First-principles data

* nickel vanadium oxide NiV3O8 (space group P1, No. 1): r2SCAN+U phonon free energy at 50 K 74 meV/atom, phonon free energy at 100 K 73 meV/atom, phonon free energy at 200 K 66 meV/atom, phonon free energy at 298 K 52 meV/atom, phonon free energy at 600 K -25 meV/atom, phonon free energy at 1000 K -182 meV/atom
* Ge1 Si7 Ti4 (space group P-1, No. 2), single phosphorus impurity atom: r2SCAN (remark: it replaces Ge; with a chemical potential of 0.0 eV for the replaced atom) heat of solution ΔH_sol from the pure element -0.37 eV
* potassium copper thorium selenide K2Cu2ThSe4 (space group C2/m, No. 12): r2SCAN+rVV10 effective mass of electrons along the crystallographic c axis 0.56 m_0, m_e* along b 0.56 m_0, electron effective mass perpendicular to the bc plane 6.1 m_0
* cubic strontium difluoride: rev-vdW-DF2 formation energy per atom -4.1 eV atom⁻¹; vs experiment: formation enthalpy -1215 kJ/mol (298 K)
* zirconium oxide Zr3O (space group R-3c, No. 167), wavelength: 555, thickness: 200: PBEsol, for the best-conducting or the mean polarisation (remark: above a zero of ε1 at 0.29 eV that is too damped to count) lowest plasmon energy ħω_p (highest-conductivity or averaged polarization) 14.79 eV
* rubidium hydride RbH5 (space group C2/m, No. 12): r2SCAN shifted to the HSE06 gap direct absorption edge (α = 1 μm⁻¹) 3.62 eV, computed optical absorption onset relative to E_g 0.35 eV, direct absorption edge (α = 10 μm⁻¹) 3.73 eV, direct optical absorption coefficient α at λ = 589 nm 0.00 per μm, maximum theoretical PV efficiency for a 0.5-micrometer-thick absorber (direct absorption only) 0.7 %
* Mg-Pd-Ga compound Mg3PdGa (space group Pm, No. 6): r2SCAN g(E_F) 0.28 per eV per atom
* 2H-moly disulfide (space group P6_3/mmc, No. 194), F-on-S substitution adjacent to a Se-on-S substitution: HSE06 (remark: F_S–Se_S(-1) has its parts in two layers) total magnetic moment in charge state -1 0 μ_B
* CeHgBr6 (space group P-31m): r2SCAN+rVV10 shifted to the HSE06 gap ordinary-ray index of refraction at a wavelength of 589 nm 2.28, index of refraction along c at a wavelength of 589 nm 2.45
* Cr-Fe-Zn compound CrFe2Zn (space group Cmmm, No. 65): r2SCAN+SOC m_orb(Cr) for M ∥ b -0.011 μ_B, orbital magnetic moment of chromium with spins along c 0.004 μ_B
* La-Mg-Cd compound La10MgCd (space group I4/mmm, No. 139): HSE06 formation energy per atom -0.1 eV atom⁻¹
* strontium gold oxide SrAu2O4 (space group I4_1/a, No. 88): PET-OMat-S (machine-learned potential) cell volume per atom 15 Å³ per atom; vs experiment: volume 13.88 Å³/atom (diffraction)